Calculated properties

crystal & space group & functional & result & lab value \\
\hline
Nb2AlC MAX phase & P63/mmc & DFT-r2SCAN & superconducting gap 0.021 meV; London penetration depth 48 nm; coherence length 4300 nm; Sommerfeld coefficient with phonon enhancement 4.9 mJ/(K² mol of formula units); states of both spins at Fermi level 0.39 per eV per atom; plasma energy 4.8 eV & Sommerfeld coefficient 6 mJ/(mol K²) (MAX phase, low-temperature heat capacity) \\
CaPd2As2 & I4/mmm & DFT-r2SCAN & superconducting gap 0.18 meV; gap spread 66 %; London penetration depth 50 nm; coherence length 510 nm; Sommerfeld coefficient with phonon enhancement 6.6 mJ/(K² mol of formula units); states of both spins at Fermi level 0.35 per eV per atom & Sommerfeld coefficient 6.5 mJ/(mol K²) (from 0.45 to 4.5 K, from the normal-state heat capacity, on a single crystal) \\
Mo2BC & Cmcm & DFT-r2SCAN & superconducting gap 1.5 meV; gap spread 160 %; London penetration depth 57 nm; coherence length 36 nm; Sommerfeld coefficient with phonon enhancement 6.7 mJ/(K² mol of formula units); states of both spins at Fermi level 0.36 per eV per atom & Sommerfeld coefficient 8.48 mJ/(mol K²) (complex orthorhombic, nominal composition) \\
Os & P63/mmc & PBEsol+SOC & superconducting gap 0.064 meV; London penetration depth 29 nm; coherence length 1800 nm; Sommerfeld coefficient with phonon enhancement 2.0 mJ/(K² mol of formula units); states of both spins at Fermi level 0.60 per eV per atom; plasma energy 8.1 eV & Sommerfeld coefficient 2.35 mJ/(mol K²) (hcp) \\
L12 Pt3In & - & PBEsol+SOC & superconducting gap 0.018 meV; London penetration depth 60 nm; coherence length 3000 nm; Sommerfeld coefficient with phonon enhancement 9.5 mJ/(K² mol of formula units); states of both spins at Fermi level 0.73 per eV per atom; plasma energy 3.9 eV & Sommerfeld coefficient 8.28 mJ/(mol K²) (Cu3Au type) \\
1T-IrTe2 & - & PBEsol+SOC & superconducting gap 0.44 meV; gap spread 31 %; London penetration depth 56 nm; coherence length 160 nm; Sommerfeld coefficient with phonon enhancement 7.2 mJ/(K² mol of formula units); states of both spins at Fermi level 0.60 per eV per atom & IrTe2 (C2/m): Sommerfeld coefficient 1.8 mJ/(mol K²) (at low temperatures, from the heat capacity, on a polycrystal) \\
rock-salt ThC & - & PBEsol+SOC & superconducting gap 2.3 meV; gap spread 59 %; London penetration depth 71 nm; coherence length 17 nm; Sommerfeld coefficient with phonon enhancement 6.9 mJ/(K² mol of formula units); states of both spins at Fermi level 0.77 per eV per atom & Sommerfeld coefficient 2.92 mJ/(mol K²) \\
LaPd2Ge2 & I4/mmm & DFT-r2SCAN & superconducting gap 0.33 meV; gap spread 63 %; London penetration depth 49 nm; coherence length 230 nm; Sommerfeld coefficient with phonon enhancement 10 mJ/(K² mol of formula units); states of both spins at Fermi level 0.51 per eV per atom & Sommerfeld coefficient 8.25 mJ/(mol K²) (below 5 K, by relaxation calorimetry, on a polycrystal) \\
omega-Hf & - & DFT-r2SCAN & superconducting gap 0.018 meV; London penetration depth 65 nm; coherence length 3500 nm; Sommerfeld coefficient with phonon enhancement 2.0 mJ/(K² mol of formula units); states of both spins at Fermi level 0.62 per eV per atom; plasma energy 3.5 eV & Hf (P63/mmc): Sommerfeld coefficient 2.15 mJ/(mol K²) \\